Simulation summary

Within r2SCAN+D3(BJ), Rb$_2$PdF$_6$ in P$\bar{3}$m1, no. 164 is found to have a lowest zone-centre optic mode frequency (negative when imaginary) of 79.45 1/cm, an ε$_∞$ (isotropic average) of 2.487, a polarization-averaged long-wavelength refractive index of 1.577 and an extraordinary minus ordinary refractive index of -0.041.

Na$_2$In$_2$GeSe$_6$ in Cc, no. 9 was studied in r2SCAN0, where its calculated E$_g$^dir equals 3.44 eV. Measurements on it find a band gap of 2.47 eV (powder, UV-vis-NIR diffuse reflectance).

Within SevenNet-0 (machine-learned potential), CuNiO$_2$ in Pmmm, no. 47 is found to have a maximum zone-centre phonon frequency ω$_{max}$ of the modelled cell of 466.0 1/cm.

Within r2SCAN, a statistically disordered mixed crystal of SrHf$_{0.5}$Zr$_{0.5}$O$_3$ in I4/mcm, no. 140 (remark: The cell didn't keep the structure that is given, since the atoms of one kind of site moved 0.35 Å together, so its values are those of a distorted form) is found to have a volume per atom of 14 A^3/atom.

Within r2SCAN+U, BaNi$_3$(CO$_3$)$_4$ in R32, no. 155 is found to have an elastic tensor component C$_{11}$ of 214 GPa, an elastic tensor component C$_{12}$ of 115 GPa, an elastic tensor component C$_{13}$ of 81.5 GPa, an elastic tensor component C$_{33}$ of 122 GPa, an elastic tensor component C$_{44}$ of 37.9 GPa and an elastic tensor component C$_{14}$ of 17.6 GPa.

Within HSE06 + SOC, p-type carriers in ordered BeSe$_{0.5}$S$_{0.5}$ in I$\bar{4}$2d, no. 122 is found to have a Seebeck coefficient (1e+18 cm⁻³ doping, 300 K) of 502 μV K⁻¹, a Seebeck coefficient (1e+19 cm⁻³ doping, 300 K) of 310 μV K⁻¹, a Seebeck coefficient (1e+20 cm⁻³ doping, 300 K) of 148 μV K⁻¹ and a Seebeck coefficient (1e+21 cm⁻³ doping, 300 K) of 53 μV K⁻¹.

Within r2SCAN, PdInIrO6 in P-31c is found to have an elastic tensor component C$_{11}$ of 304 GPa, an elastic tensor component C$_{12}$ of 162 GPa, an elastic tensor component C$_{13}$ of 134 GPa, an elastic tensor component C$_{33}$ of 185 GPa, an elastic tensor component C$_{44}$ of 78.8 GPa and an elastic tensor component C$_{15}$ of -2.0 GPa.

Zr$_4$Co$_3$Cu in Pmm2, no. 25 was studied in r2SCAN (remark: elastically unstable), where its density ρ equals 7.55 g/cm3.

Within r2SCAN, against HSE06's band edges, H at an interstitial site in Mg$_2$ZnO$_3$ in Cmc2$_1$, no. 36 is found to have a donor depth below E$_c$ of 0.38 eV, an acceptor ionization energy of 3.92 eV, an energy separation between the deepest defect level and the nearest band edge of 0.38 eV and a H⁺ interstitial formation energy at the top of the valence band (chemical potential from H$_2$ gas) of -1.49 eV.

Within HSE06, ZnAlBTe4 in I-4 is found to have a calculated direct band gap of 2.398 eV.

Pt4NiAl2Co3 in Amm2 was studied in r2SCAN, where its bulk elastic modulus equals 200 GPa.

Within HSE06 + SOC, CB electrons in beta-disilver telluride in P2$_1$/c, no. 14 is found to have a Seebeck coefficient (1e+18 cm⁻³ doping, 600 K) of -20 μV K⁻¹ and a Seebeck coefficient (1e+19 cm⁻³ doping, 600 K) of -55 μV K⁻¹.